Computed values

[r2SCAN+rVV10] orthorhombic Ba2PdBi3 [Pmm2]: Ba 5d projected DOS at the Fermi level (states/eV per Ba atom) = 0.21, Pd 4d projected DOS at the Fermi level (states/eV per Pd atom) = 0.20, Bi 6s projected DOS at the Fermi level (states/eV per Bi atom) = 0.045, Bi 6p projected DOS at the Fermi level (states/eV per Bi atom) = 0.44
[HSE06 + spin-orbit coupling] Ni3Ti-type ZrPt3: ni(300 K) = 4.7e+20 cm⁻³, ni(600 K) = 4.9e+20 cm⁻³, ni(900 K) = 5.3e+20 cm⁻³
[r2SCAN+rVV10] monoclinic Y5PTe5 [C2/m]: Fermi-level density of states = 0.35 per eV per atom
[rev-vdW-DF2] monoclinic PdSeBr [C2/m]: electron effective mass = 0.45 m_e
[r2SCAN+rVV10] trigonal SrZn2P2(0001) on cubic PbS(111): work of separation = 0.68 J/m², d_min (film–substrate) = 2.31 Å, interface dipole = 1.05 eV
[r²SCAN] tetragonal Co2NiSi [P4/mmm]: magnetization M = 0.00 μB per atom
[r2SCAN+DMFT at 600 K with a fixed double counting] tetragonal MnSn4 [I4/mmm]: DMFT magnetic-ion character of the band-edge states (lesser of the two edge values, 0 if there is no gap or a broad band defines it) = 0.00 %
[r²SCAN] monoclinic sodium hydrogen selenate [P21/c]: static εr = 4.8
[r²SCAN] tetragonal Y2Pd9Zn [P4/mmm]: rigidity modulus = 45.6 GPa, elastic modulus = 124 GPa, Poisson's ratio ν = 0.36, crystallographic density Dx = 10.2 g/cm³, incompressibility K = 145 GPa, universal elastic anisotropy index = 1.4
[HSE06] trigonal CsBaTmCl6 [P-31c] (remark: 4f levels left out): calculated energy gap = 6.82 eV
[r2SCAN+U] maricite-type sodium manganese phosphate: C44 = 24.7 GPa, C55 = 57.3 GPa, C66 = 42.9 GPa
[r²SCAN] ScAu4 [I4/m], (121) surface, ending in ScAu4 over ScAu4: specific surface energy = 1.19 J/m²
[r2SCAN+U] monoclinic CePaV2O8 [C2]: mh at 6° to [001] = 2.2 m_e, mh at 6° to the (100) plane normal = 14 m_e, hole eff. mass (b direction) = 30 m_e
[HSEsol] monoclinic cadmium metastannate [P21/m], (010) slab, 11.4 Å thick film (remark: doubtful: it includes the strain energy of another functional's geometry): specific surface energy = 1.23 J/m²
[r2SCAN+rVV10] PtS2 monolayer/Ca2N interface (remark: the sheet didn't stay whole): unrelaxed work of adhesion = 2.34 J/m², height of the monolayer above the substrate surface = 2.23 Å, contact work function = 3.61 eV, vacuum-level shift ΔE_vac upon sheet adsorption = 1.45 eV
[r²SCAN] Ba2LuOsO6 [Fm-3m]: m*_DOS (electrons) = 1.5 m_e, NC (300 K) = 4.6e+19 cm⁻³, energy offset of the next same-spin conduction band = 0.62 eV, hole effective mass mh* = 2.3 m_e, hole density-of-states effective mass = 3.5 m_e, effective DOS Nv (T = 300 K) = 1.6e+20 cm⁻³
[TPSS] orthorhombic BAlN2 [Pca21], -3% isotropic strain within the (001) plane: volume = 7.6 A^3/atom
[r2SCAN+rVV10 with HSE06 band edges] tetragonal BaSe3(100)/cubic La2Zr2O7(110), coincidence cell 2: VBO (BaSe3 − La2Zr2O7) = 2.13 eV, CBO (BaSe3 − La2Zr2O7) = -1.56 eV
[phonons alone in PBEsol, with the spins held in order, at 300 K] tetragonal ThMn2Ge2 [I4/mmm] (remark: relaxed again to a volume 8% smaller than its try's): intrinsic (phonon-limited) resistivity ρ at 300 K = 68.22 uOhm cm, phonon-limited electron mean free path at 300 K = 3.9 nm
[r²SCAN] tetragonal CaNi2Sn2O7 [I4/mmm] (remark: not the ground state): largest on-site spin moment = 1.688 Bohr magnetons
[r2SCAN+U] triclinic Bi2FePd3O8 [P-1], at 600 kelvin: percentage ratio of third-order to harmonic forces under classical thermal sampling = 21, 4ph percentage of the scattering rate of heat-carrying modes = 13, wave-like tunneling share of κL in percent = 16
[r2SCAN+U] orthorhombic Bi2NiO6 [Pnnm]: number of 6s electrons per bismuth atom in filled states = 1.1, Bi 6s-band center vs. VBM (occupied states) = -9.44 eV, number of 6p electrons per bismuth atom in filled states = 1.1, Bi 6p-band center vs. VBM (occupied states) = -4.60 eV, number of 3d electrons per nickel atom in filled states = 8.1, Ni 3d-band center vs. VBM (occupied states) = -2.64 eV
[r²SCAN] orthorhombic RbHfTiN3 [Cmcm]: E_above_hull = 15 meV atom⁻¹, energy of cohesion = 5.80 eV per atom, crystallographic density Dx = 6.83 g/cm³, DFT+SOC formation energy = -1.442 eV per atom
[r2SCAN+rVV10] trigonal Ni2SbTe [P-3m1]: intraband plasma frequency = 4.30 eV, rms electron group velocity at EF = 4.78 ×10⁵ m/s, λ × ρ0 = 13.6 ×10⁻¹⁶ Ω m², min. plasma freq. = 2.51 eV, plasma frequency along the direction where it is highest = 4.96 eV, ρ × λ (best axis) = 10.5 ×10⁻¹⁶ Ω m²
[r²SCAN] orthorhombic Hf3Ge4SbTe [Cmcm]: weighted surface energy γ̄ (Wulff shape) = 0.75 J/m², proportion of the equilibrium particle surface occupied by the dominant facet type = 54 %, equilibrium morphology flatness = 2.55, equilibrium crystal shape (ECS) elongation = 1.07, sphericity of the Wulff shape = 0.79, E_f of a 5 nm nanoparticle = -0.425 eV per atom
[r²SCAN] gadolinium chromate(V) zircon (remark: the magnetic order is undecided): magnetization M = 0.17 μB per atom [experimental value: saturation moment per atom = 1.312 μB (powder, 4 K, SQUID magnetometry at 9 T)]
[HSE06 + spin-orbit coupling] thallium indium disulfide-III [P63/mmc]: ni(600 K) = 1.6e+16 cm⁻³, ni(900 K) = 4e+17 cm⁻³
[r²SCAN] orthorhombic Mg3Zn2In5N5S5 [Pmc21], (010) slab: specific surface energy = 0.79 J/m²
[r2SCAN+rVV10] rhombohedral InSiTe [R-3m]: average Bader volume of In = 24.2 Å^3, average Bader volume of Si = 24.4 Å^3, average Bader volume of Te = 40.8 Å^3
[HSE06] zinc-blende gallium antimonide, Te_Sb–Te_Sb center: association energy for p-type limit, EF = Ev (isolated defects minus complex) = -0.22 eV, association energy for EF = Ev + Eg/2 (isolated defects minus complex) = -0.22 eV, association energy for n-type limit, EF = Ec (isolated defects minus complex) = -0.22 eV, association energy for neutral pair from neutral constituents (isolated defects minus complex) = -0.22 eV
[r2SCAN with HSE06 band edges] tetragonal Sr6Al7O16F [I-42d], point defect V_F, optimal growth conditions for forming the defect (remark: further charges may be stable): formation energy ΔEf with the Fermi level at the center of the bandgap = -2.30 eV
[r²SCAN] YNi2CuGa4 [R-3m]: real part of the dielectric function at 633 nm = -1.3, ε″(633 nm) = 11